Simulation summary

## GaIr₂Sc₄ (R3̄m)
DFT-r2SCAN results
bulk resistivity times mean free path along the axis where the product is largest: 22.4 ×10⁻¹⁶ Ω m²

## Sc3Ru3BP2 (P-62m)
DFT-r2SCAN results
mean imaginary dielectric constant ε₂ due to interband transitions at wavelengths of 800 to 2500 nm: 19

## ZrHf₃N (P2/m)
r²SCAN+rVV10 results
G-modulus: 84 GPa
tensile modulus: 210 GPa

## BiMgBaF (P4/nmm), +1% biaxial strain parallel to (001)
DFT-HSE06 results
theoretical energy band gap: 1.52 eV
experimental value: unstrained BiMgBaF (LaOAgS-type (1111) tetragonal, P4/nmm): band gap = 0.9 eV (powder, diffuse reflectance)

## ZnO (zinc oxide) (R3m)
DSH results
theoretical widest band gap in the vicinity of the Fermi level: 3.630 eV
theoretical highest occupied to lowest unoccupied eigenvalue gap: 3.630 eV
experimental value: ZnO (hexagonal, P63mc): band gap = 3.3 eV

## CuPmO₂ (R3̄m)
DFT-r2SCAN results
ΔH_f: -2.49 eV atom⁻¹

## ordered Mg₀.₅Hg₀.₅SnP₂ (I4̄)
DFT-r2SCAN results
NLO coefficient d_powder: 91.5 pm/V
max. d_SHG (all polarizations parallel): 125 pm/V
Miller δ: 0.107 pm/V

## Au₂SrGeS₄ (I222)
r²SCAN+rVV10 results
total magnetic moment per atom: 0.00 Bohr magnetons per atom

## Ru₃PrB₂ (P6/mmm)
DFT-r2SCAN results
absorption cross section per particle volume (C_abs/V) for a small sphere immersed in water, 400 to 700 nm: 15 μm²/μm³
absorption cross section per particle volume (C_abs/V) for a small sphere immersed in water, 700 to 1350 nm: 5.2 μm²/μm³

## Co₆HfSi₄ (P6̄m2)
DFT-r2SCAN results
remark: metallic, and in good metals electrons carry most of the heat
K/μ: 1.83
compressional wave velocity: 6.70 km/s
speed of sound (transverse waves): 3.77 km/s
mean sound velocity v_m: 4.19 km/s
Θ_D: 550 K
minimum lattice contribution to the thermal conductivity: 1.5 W m-1 K-1

## K2MnVBr6 (P21/c)
r²SCAN+U+rVV10 results
ΔE_hull: 32 meV atom⁻¹
crystal density: 3.93 g cm⁻³

## Ag₅IrCa₆ (Cmmm)
DFT-HSE06 results
electronic DOS in a window of about ±0.4 eV centered on the Fermi energy: 0.471 states/eV per atom

## LiYSiO4 (P21/c)
DFT-r2SCAN results
compression modulus: 120 GPa

## NiPd3Si4 (P21/m)
DFT-r2SCAN results
single-crystal elastic constant C46: -8.3 GPa

## Li2SrNb2O7 (I4/mmm)
DFT-r2SCAN results
modulus of the strontium nuclear quadrupole coupling e²Qq/h: 2.55 MHz
maximum strontium nuclear quadrupole resonance (NQR) frequency: 0.425 MHz
principal component of the electric field gradient at the niobium site: -5.07 ×10²¹ V/m²
niobium electric field gradient (EFG) asymmetry parameter: 0.00
modulus of the niobium nuclear quadrupole coupling e²Qq/h: 39.2 MHz
maximum niobium nuclear quadrupole resonance (NQR) frequency: 6.54 MHz

## AlGa₂Sr₄ (R3̄m)
SevenNet-0 (machine-learned potential) results
volume per atom: 34.6 A^3/atom